Nd0.6Sc0.4O1.5 on GaN; r2SCAN with hybrid band edges (remark: a learned potential made the glass; 4f levels left out); hole barrier: 0.577 eV
Ca2CdSeO6 (space group R-3); CHGNet 0.3.0+D3(BJ) (machine-learned potential); shear modulus (Hill average): 36.24 GPa; Young's modulus (Hill average): 100.9 GPa; Poisson's ratio (Hill average): 0.392; longitudinal speed of sound in a polycrystal: 6.389 km/s; transverse speed of sound in a polycrystal: 2.694 km/s; elastic Debye temperature: 393.7 K
intermetallic Mg2Zn2In (space group Cmmm); r²SCAN; interband ε2 (3 eV): 7.9; interband ε2 (5 eV): 1.6
barium strontium bismuth fluoride BaSrBiF (space group P4/nmm), at the lattice parameters of BaCaBiF; PBEsol+D3; lowest optical phonon at the zone centre (negative if imaginary): 50.33 cm⁻¹
In0.1875Ga0.8125P0.8125Sb0.1875/Ge on Ge(110); HSE06 with spin–orbit coupling; hole barrier from the first layer into the second: -0.650 eV; calculated first layer's gap: 1.671 eV; calculated second layer's gap: 0.716 eV
Ba7BrClF12 (space group P-6); r²SCAN; volume: 19.7 Å³ per atom
C9H12ClN (space group P-1); r2SCAN+rVV10 shifted to the HSE06 gap; refractive index at 589 nm (at 22° from b): 1.57; refractive index at 589 nm (at 7° from c): 1.79; refractive index at 589 nm (at 46° from a): 1.89
zinc-blende ZnO, +2.4% [001] uniaxial strain; Tersoff (force field) (remark: without LO-TO splitting); top optical phonon: 711 cm⁻¹ [measured: ZnO (P63mc): highest zone-centre phonon = 552 cm⁻¹ (the silent B1 mode, at 10 K, by inelastic neutron scattering, on a single crystal)]
Al23VTe14S22 (space group P1), (010) surface; r2SCAN+rVV10; surface energy: 0.50 J/m²
LaMnInSe3 (space group P21/m); r2SCAN+rVV10; mean electron mass: 2.20 electron masses
intermetallic Ba12Pd6Ag (space group Im-3); r²SCAN; volume: 40.1 Å³ per atom
intermetallic La6CoPt2 (space group P21/c); r²SCAN; energy above hull: 46 meV/atom; cohesive energy: 5.00 eV/atom; density: 7.78 g/cm³; formation energy with spin-orbit coupling: -0.584 eV/atom
ordered K0.5Li0.5MnF3 (space group R3); r2SCAN+U; net moment: 0.00 μB per atom
thallium scandium selenide TlScSe2 (space group R-3m), electrons as charge carriers; HSE06 with spin–orbit coupling; Seebeck coefficient at 600 K (doping 1e+18 per cm³): -667 μV/K; Seebeck coefficient at 600 K (doping 1e+19 per cm³): -470 μV/K; Seebeck coefficient at 600 K (doping 1e+20 per cm³): -275 μV/K; Seebeck coefficient at 600 K (doping 1e+21 per cm³): -106 μV/K
tin titanium oxide SnTi2O (space group Cmmm); OFR2; energy of formation: -1.25 eV per atom
copper platinum chloride CuPtCl5 (space group C2/c); HSE06; calculated band gap: 0.00 eV